Calculated properties

crystal, space group, method, remark, result, experiment
NbVS5, "P2_1/m, no. 11", PBEsol+DMFT, -, γ 8.771 mJ/(mol K²), -
MgCo3Al2, P4/mmm, PBEsol+DMFT, -, γ 7.032 mJ/(mol K²), -
β-MnO2, "P4_2/mnm, no. 136", "PBEsol, harmonic, at constant volume", -, harmonic lattice specific heat at 298 K computed with the PBEsol functional 52.8 J/(mol K), "heat capacity 54.02 J/(mol K) (rutile, 298 K)"
38.8Ta2O5-45TiO2-16.3Al2O3 glass (mol%), -, r2SCAN+rVV10, a learned potential made the glass, vibrational entropy at 300 K 2.20 k_B per atom; ZPVE 76.2 meV per atom, -
Nb3Te2, "I4/mmm, no. 139", PBEsol+DMFT, -, γ 5.925 mJ/(mol K²), -
La12Ni6Bi, Im-3, r²SCAN, -, E_hull 8 meV per atom; cohesive energy 4.41 eV/atom; density of states at the Fermi level 1.21 per eV per atom; bare electronic specific heat coefficient γ 54.3 mJ/(mol K²); crystallographic density D_x 6.80 g/cc; energy of formation including the spin-orbit interaction -0.332 eV/atom, -
CuV2O6, "P-1, no. 2", r²SCAN, -, constant-volume heat capacity at 50 K 25.2 J/(mol K); constant-volume heat capacity at 100 K 66.6 J/(mol K); constant-volume heat capacity at 200 K 127.8 J/(mol K); constant-volume heat capacity at 298 K 162.0 J/(mol K); constant-volume heat capacity at 600 K 202.5 J/(mol K); constant-volume heat capacity at 1000 K 216.0 J/(mol K), "heat capacity 175.1 J/(mol K) (powder, 320 K, DSC)"
GdCd2, "P6/mmm, no. 191", r²SCAN, -, E_hull 0.0 meV per atom; cohesive energy 2.42 eV/atom; density of states at the Fermi level 0.61 per eV per atom; bare electronic specific heat coefficient γ 4.35 mJ/(mol K²); crystallographic density D_x 8.59 g/cc, -
MgPtPdGa, Pmmm, PBEsol+DMFT, -, γ 3.884 mJ/(mol K²), -
TaNbSi3C5, "P3m1, no. 156", PBEsol+DMFT, -, γ 10.40 mJ/(mol K²), -
FeB, "Cmcm, no. 63", PBEsol+DMFT, -, γ 22.84 mJ/(mol K²), FeB (Pnma): Sommerfeld coefficient 10.33 mJ/(mol K²)
MnFeAl4, "P4/mmm, no. 123", PBEsol+DMFT, -, γ 32.652 mJ/(mol K²), -
FeCo7Ni2, "P-1, no. 2", r²SCAN, -, E_hull 59 meV per atom; cohesive energy 4.71 eV/atom; density of states at the Fermi level 0.86 per eV per atom; bare electronic specific heat coefficient γ 20.3 mJ/(mol K²); crystallographic density D_x 9.00 g/cc, -
MnZn2Ga, "I4/mmm, no. 139", r²SCAN, -, E_hull 42 meV per atom; cohesive energy 2.34 eV/atom; density of states at the Fermi level 0.41 per eV per atom; bare electronic specific heat coefficient γ 3.84 mJ/(mol K²); crystallographic density D_x 7.40 g/cc, -
PdCu2Al3, "P4/mmm, no. 123", r²SCAN, -, E_hull 28 meV per atom; cohesive energy 4.22 eV/atom; density of states at the Fermi level 0.22 per eV per atom; bare electronic specific heat coefficient γ 3.18 mJ/(mol K²); crystallographic density D_x 6.52 g/cc, -
Sr3EuCl8, "I4/mmm, no. 139", r2SCAN+rVV10, -, constant-volume heat capacity at 50 K 109 J/(mol K); constant-volume heat capacity at 100 K 215 J/(mol K); constant-volume heat capacity at 200 K 274 J/(mol K); constant-volume heat capacity at 298 K 287 J/(mol K); constant-volume heat capacity at 600 K 296 J/(mol K); constant-volume heat capacity at 1000 K 299 J/(mol K), -